Calculated properties

r2SCAN+rVV10 run on C16H13N3O2 [P-1] finished: theoretical band gap = 1.8 eV
r2SCAN+rVV10 run on Ag3RuBr8 [C222] finished: theoretical band gap = 0.0 eV
hybrid DFT (HSE06) run on IrBiS [P213, no. 198], -2.4% uniaxial strain along [001] finished: theoretical band gap = 1.5 eV
HISS run on NbWB2 [Pmc21] finished: theoretical band gap = 0.0 eV
hybrid DFT (HSE06) run on ordered Ba0.5Sr0.5Nb2O6 [P4/mmm, no. 123] finished: theoretical band gap = 2.8 eV; vs experimental value: Ba0.5Sr0.5Nb2O6 (tetragonal tungsten bronze, P4bm): band gap 3.26 eV (ceramic, spectroscopic ellipsometry)
DFT (r2SCAN) run on Rh2Te [Fm-3m, no. 225] finished: theoretical band gap = 0.0 eV; vs experimental value: Rh2Te (phase not stated): band gap 0 eV (a metal, no gap)
hybrid DFT (HSE06) run on Pb3Be3S2Se4 [Cm, no. 8], -1.5% uniaxial strain along [010] finished: theoretical band gap = 1.6 eV
hybrid DFT (HSE06) run on Li2UO3 [Cmmm, no. 65] finished: theoretical band gap = 2.5 eV